Simulation summary

Within r2SCAN+rVV10, averaged at 300 K, gallium sesquiselenide (R3m, #160) is found to have a ⟨m_h*⟩ of 0.60 m_e.
Within r2SCAN+rVV10, CsPbCl3 (Pnma) is found to have an enthalpy of formation of -1.83 eV per atom.
Within PET-MAD-S 1.6 (machine-learned potential), marcasite-type ruthenium diarsenide (under biaxial strain of +2% in the (001) plane, other dimensions fixed) is found to have a wavenumber of the lowest-lying optical phonon at the Brillouin zone centre (negative if imaginary) of 126.9 1/cm.
Th3PbC (Pm-3m, #221) was studied in PBEsol, where its magnetic moment equals 0.00 μB per atom.
Within PET-OMAD, harmonic (on a structure that the potential relaxed and DFT didn't), Sr2InN (Cmcm, #63) is found to have a frequency of the softest zone-centre optic mode with a machine-learning interatomic potential (negative when imaginary) of 45 1/cm, a highest Γ-point phonon frequency without LO-TO splitting (machine-learning potential) of 407 1/cm, a minimum phonon frequency over cell-doubling q-points with a machine-learned interatomic potential (negative values denote imaginary frequencies) of -26 1/cm, a most negative phonon frequency (MLIP, 0 if no imaginary modes) of -26 1/cm and a highest phonon frequency from a machine-learned interatomic potential of 407 1/cm.
RbIrTe2 (R-3m, #166) (temperature: 300) was studied in self-consistent phonons (a learned potential corrected by r2SCAN+rVV10, on DFT's structure as the potential relaxed it when warm), where its minimum static SCPH frequency in the supercell at 300 K with a machine-learned potential corrected to r2SCAN equals 26 1/cm, its lowest cell-doubling ω_static (SCPH, 300 K, r2SCAN-corrected MLP) equals 26 1/cm, its static frequency of the lowest Γ-point optical phonon at 300 K from SCPH with an r2SCAN-corrected potential equals 64 1/cm, its static ω of the lowest optical phonon at Γ (if polar, T = 300 K, SCPH, r²SCAN-corrected ML potential) equals 64 1/cm, its σ^A (300 K, SCPH, r²SCAN+rVV10-corrected ML potential) equals 0.19 and its equilibrium volume at 300 K (SCPH, r2SCAN-corrected MLIP) equals 29.22 A^3/atom.
Within r2SCANh, arsenic dioxide (C2/c, #15) is found to have an enthalpy of formation of -1.14 eV per atom. When AsO2 (phase not stated) is measured, the formation enthalpy is -1.269 eV/atom (298 K).
Hf2CN (P4/mmm) was studied in PBEsol, where its room-temperature resistivity equals 11.4 micro-ohm cm.
Within PBEsol, sodium acid fluoride (R-3m, #166) is found to have an atomic volume of 12.1 A^3/atom. Measurements on it find a volume of 11.98 Å³/atom (diffraction).
Within r²SCAN, PdCu2H2 (P-3m1, #164) is found to have an enthalpy of formation of 0.06 eV per atom.
Within r2SCAN+rVV10, C4H8S2 (P-1) is found to have an atomic volume of 9.8 A^3/atom.
NbWSi4 (Cmmm, #65) was studied in LDA (remark: doubtful: it includes the strain energy of another functional's geometry), where its enthalpy of formation equals -0.49 eV per atom.